Computed values

cubic Br in I-43m | HSE06+D3 | atomic volume 65.7 Å^3/atom; vs measured: Br (Cmce): volume = 32.57 Å³/atom (123 K, diffraction)
La2PtAl6Si4 in R-3m | r2SCAN (remark: metallic, and in good metals electrons carry most of the heat) | B/G 1.74 | longitudinal wave velocity 5.80 km s⁻¹ | transverse sound velocity 3.31 km s⁻¹ | Debye-averaged speed of sound 3.68 km s⁻¹ | θD 398 K | amorphous limit of the lattice thermal conductivity 0.92 W/m·K
Rh2In2Sn in P-3m1, -3% biaxial strain in the (0001) plane | HSE06 | lowest optical-branch frequency at the BZ center (negative for an imaginary mode) 128.0 cm-1
tetragonal BeCd3Te4 in I-42m, vacancy on the Cd sublattice (V_Cd), on the 2a site, fractional coordinates 0, 0, 0 | HSE06 | (-/2-) charge transition level above the VBM 0.57 eV | (-/2-) charge transition level below the CBM 1.50 eV